Crystal, Symmetry, Case, Functional, Result, experiment
AcOCl, #129, -, HSE06, atomic volume 21.5 Å^3/atom, volume = 21.31 Å³/atom (diffraction)
HgGeCl₆, -, sheet, GGA-PBEsol, calculated energy gap 2.48 eV, -
HfMoSi (hafnium molybdenum silicide), #216, -, GGA-PBE, formation energy -0.07 eV atom⁻¹, -
PbTeO3, P41, -, HSE06, calculated E_g^dir 4.04 eV, -
Pb₄Sn(CO₃)₅, #1, -, r²SCAN, atomic volume 13.2 Å^3/atom, -
ScPb2NbO6, Amm2, +1% biaxial strain in the (001) plane, GGA-PBEsol, "E_strained − E_unstrained 1.881 meV atom⁻¹; average in-plane normal stress (+ tensile, − compressive) 2.454 GPa", -
RhBe2, I4/mmm, -, GGA-PBE, magnetic moment 0.00 μ_B/atom, -
RbCu₃I₄ (rubidium copper iodide), #3, -, r²SCAN+rVV10, calculated energy gap 2.33 eV, -